Computed values

compound; space group; measured; method; result
Hf4Co2Bi5; P2/m; -; r2SCAN+rVV10; "energy above hull 143 meV/atom; cohesive energy 4.65 eV/atom; states at Fermi level 0.45 per eV per atom; unenhanced Sommerfeld coefficient 11.6 mJ/(mol K²); density 10.55 g/cm³; formation energy with spin-orbit coupling -0.141 eV/atom"
SrPd5Au7; Imm2; -; DFT (r2SCAN); "energy above hull 39 meV/atom; cohesive energy 3.83 eV/atom; states at Fermi level 0.41 per eV per atom; unenhanced Sommerfeld coefficient 12.7 mJ/(mol K²); density 14.09 g/cm³; formation energy with spin-orbit coupling -0.268 eV/atom"
Au2ReCl8; P-1; -; r2SCAN+rVV10; "energy above hull 57 meV/atom; cohesive energy 2.96 eV/atom; states at Fermi level 0.46 per eV per atom; unenhanced Sommerfeld coefficient 11.8 mJ/(mol K²); density 5.39 g/cm³; formation energy with spin-orbit coupling -0.577 eV/atom"
MgZrIn2; P4/mmm; -; DFT (r2SCAN); "energy above hull 0.0 meV/atom; cohesive energy 3.42 eV/atom; states at Fermi level 0.30 per eV per atom; unenhanced Sommerfeld coefficient 2.84 mJ/(mol K²); density 6.68 g/cm³"
SrRuSi3; I4mm; -; DFT (r2SCAN); "energy above hull 105 meV/atom; cohesive energy 4.87 eV/atom; states at Fermi level 0.41 per eV per atom; unenhanced Sommerfeld coefficient 4.80 mJ/(mol K²); density 4.99 g/cm³"
TaAu4Zn5; P4/mmm; -; DFT (r2SCAN); "energy above hull 46 meV/atom; cohesive energy 3.07 eV/atom; states at Fermi level 0.28 per eV per atom; unenhanced Sommerfeld coefficient 6.6 mJ/(mol K²); density 13.75 g/cm³; formation energy with spin-orbit coupling -0.176 eV/atom"
TaAu5; P-62m; -; DFT (r2SCAN); "energy above hull 24 meV/atom; cohesive energy 4.21 eV/atom; states at Fermi level 0.32 per eV per atom; unenhanced Sommerfeld coefficient 4.56 mJ/(mol K²); density 18.62 g/cm³; formation energy with spin-orbit coupling -0.052 eV/atom"
Nb3WMn4; Pmmm; -; DFT (r2SCAN); "energy above hull 127 meV/atom; cohesive energy 4.94 eV/atom; states at Fermi level 0.38 per eV per atom; unenhanced Sommerfeld coefficient 7.20 mJ/(mol K²); density 10.16 g/cm³; formation energy with spin-orbit coupling 0.084 eV/atom"
Eu3Mg5Si5; Pnma; -; DFT (r2SCAN); "energy above hull 0.0 meV/atom; cohesive energy 3.41 eV/atom; states at Fermi level 0.14 per eV per atom; unenhanced Sommerfeld coefficient 4.3 mJ/(mol K²); density 4.16 g/cm³"
Y3NiIr2Al3; P-62m; -; DFT (r2SCAN); "energy above hull 39 meV/atom; cohesive energy 5.51 eV/atom; states at Fermi level 0.58 per eV per atom; unenhanced Sommerfeld coefficient 12.33 mJ/(mol K²); density 7.85 g/cm³; formation energy with spin-orbit coupling -0.834 eV/atom"
SrCaRhCu; Amm2; -; DFT (r2SCAN); "energy above hull 69 meV/atom; cohesive energy 3.51 eV/atom; states at Fermi level 0.36 per eV per atom; unenhanced Sommerfeld coefficient 3.44 mJ/(mol K²); density 4.93 g/cm³"
Ba2Ag; Pnma; -; r2SCAN+rVV10; "energy above hull 7 meV/atom; cohesive energy 2.70 eV/atom; states at Fermi level 0.92 per eV per atom; unenhanced Sommerfeld coefficient 6.51 mJ/(mol K²); density 4.68 g/cm³"
Cu5Al3; Cmmm; -; DFT (r2SCAN); "energy above hull 12 meV/atom; cohesive energy 4.00 eV/atom; states at Fermi level 0.18 per eV per atom; unenhanced Sommerfeld coefficient 3.36 mJ/(mol K²); density 6.64 g/cm³"
La3ZnIn2; P4/mmm; -; DFT (r2SCAN); "energy above hull 16 meV/atom; cohesive energy 3.55 eV/atom; states at Fermi level 0.70 per eV per atom; unenhanced Sommerfeld coefficient 9.90 mJ/(mol K²); density 6.69 g/cm³"
Mg3Rh2Au; P4/mmm; -; DFT (r2SCAN); "energy above hull 20 meV/atom; cohesive energy 3.80 eV/atom; states at Fermi level 0.31 per eV per atom; unenhanced Sommerfeld coefficient 4.38 mJ/(mol K²); density 8.48 g/cm³; formation energy with spin-orbit coupling -0.559 eV/atom"
Rh3PtGa2; P2/m; -; DFT (r2SCAN); "energy above hull 15 meV/atom; cohesive energy 5.12 eV/atom; states at Fermi level 0.67 per eV per atom; unenhanced Sommerfeld coefficient 9.54 mJ/(mol K²); density 12.75 g/cm³; formation energy with spin-orbit coupling -0.500 eV/atom"
MoIr3; Pmmn; -; DFT (r2SCAN); "energy above hull 29 meV/atom; cohesive energy 7.08 eV/atom; states at Fermi level 0.62 per eV per atom; unenhanced Sommerfeld coefficient 5.84 mJ/(mol K²); density 19.37 g/cm³; formation energy with spin-orbit coupling -0.327 eV/atom"
Ca2Ni3AlGe4; P-4m2; -; DFT (r2SCAN); "energy above hull 59 meV/atom; cohesive energy 4.25 eV/atom; states at Fermi level 0.41 per eV per atom; unenhanced Sommerfeld coefficient 9.6 mJ/(mol K²); density 5.69 g/cm³"
TiRhPdZn; I-4m2; -; DFT (r2SCAN); "energy above hull 19 meV/atom; cohesive energy 4.65 eV/atom; states at Fermi level 0.34 per eV per atom; unenhanced Sommerfeld coefficient 3.24 mJ/(mol K²); density 9.43 g/cm³"
NiAu5Zn4; P4/mmm; -; DFT (r2SCAN); "energy above hull 47 meV/atom; cohesive energy 2.92 eV/atom; states at Fermi level 0.32 per eV per atom; unenhanced Sommerfeld coefficient 7.7 mJ/(mol K²); density 14.22 g/cm³; formation energy with spin-orbit coupling -0.167 eV/atom"
Ir2CuAl4; R-3m; -; DFT (r2SCAN); "energy above hull 20 meV/atom; cohesive energy 5.41 eV/atom; states at Fermi level 0.21 per eV per atom; unenhanced Sommerfeld coefficient 3.50 mJ/(mol K²); density 9.03 g/cm³; formation energy with spin-orbit coupling -0.757 eV/atom"
CrSi; P4/nmm; CrSi (cubic, P213): density 5.43 g/cm³ (theoretical density); DFT (r2SCAN); "energy above hull 97 meV/atom; cohesive energy 4.22 eV/atom; states at Fermi level 0.29 per eV per atom; unenhanced Sommerfeld coefficient 1.38 mJ/(mol K²); density 5.75 g/cm³"
WCoRu; Ima2; -; DFT (r2SCAN); "energy above hull 119 meV/atom; cohesive energy 6.23 eV/atom; states at Fermi level 0.81 per eV per atom; unenhanced Sommerfeld coefficient 5.70 mJ/(mol K²); density 14.37 g/cm³; formation energy with spin-orbit coupling 0.104 eV/atom"
MgAg4Ga3; C2/m; -; DFT (r2SCAN); "energy above hull 58 meV/atom; cohesive energy 2.72 eV/atom; states at Fermi level 0.29 per eV per atom; unenhanced Sommerfeld coefficient 5.36 mJ/(mol K²); density 7.99 g/cm³"
CaY(BO3)2; R-3; -; DFT (r2SCAN); "energy above hull 128 meV/atom; cohesive energy 6.50 eV/atom; states at Fermi level 0.49 per eV per atom; unenhanced Sommerfeld coefficient 11.4 mJ/(mol K²); density 3.33 g/cm³"
ScSb; P63/mmc; ScSb (Fm-3m): cohesive energy 774 kJ/mol (heats of formation), formation enthalpy -224 kJ/mol, or -1.161 eV/atom (298 K, direct synthesis calorimetry); r2SCAN+rVV10; "energy above hull 6 meV/atom; cohesive energy 4.63 eV/atom; states at Fermi level 0.17 per eV per atom; unenhanced Sommerfeld coefficient 0.82 mJ/(mol K²); density 5.39 g/cm³; formation energy with spin-orbit coupling -1.125 eV/atom"
ZnGa6Sn2; C2/m; -; DFT (r2SCAN); "energy above hull 136 meV/atom; cohesive energy 2.64 eV/atom; states at Fermi level 0.40 per eV per atom; unenhanced Sommerfeld coefficient 8.55 mJ/(mol K²); density 6.14 g/cm³; formation energy with spin-orbit coupling 0.137 eV/atom"
LaTiPO; P4/nmm; -; DFT (r2SCAN); "energy above hull 53 meV/atom; cohesive energy 6.03 eV/atom; states at Fermi level 0.48 per eV per atom; unenhanced Sommerfeld coefficient 4.52 mJ/(mol K²); density 5.14 g/cm³"
Ca2TiRuO6; P21/c; -; DFT (r2SCAN); "energy above hull 5 meV/atom; cohesive energy 5.98 eV/atom; states at Fermi level 0.26 per eV per atom; unenhanced Sommerfeld coefficient 6.1 mJ/(mol K²); density 4.80 g/cm³"
Y2Ru5GeB2; P4/mbm; -; DFT (r2SCAN); "energy above hull 42 meV/atom; cohesive energy 6.11 eV/atom; states at Fermi level 0.72 per eV per atom; unenhanced Sommerfeld coefficient 16.9 mJ/(mol K²); density 9.26 g/cm³"
Ba2Ag4Ga3Ge; P-4m2; -; DFT (r2SCAN); "energy above hull 91 meV/atom; cohesive energy 3.09 eV/atom; states at Fermi level 0.59 per eV per atom; unenhanced Sommerfeld coefficient 13.8 mJ/(mol K²); density 6.99 g/cm³"
La2Ag4InGa3; P-4m2; -; DFT (r2SCAN); "energy above hull 59 meV/atom; cohesive energy 3.44 eV/atom; states at Fermi level 0.62 per eV per atom; unenhanced Sommerfeld coefficient 14.6 mJ/(mol K²); density 7.82 g/cm³"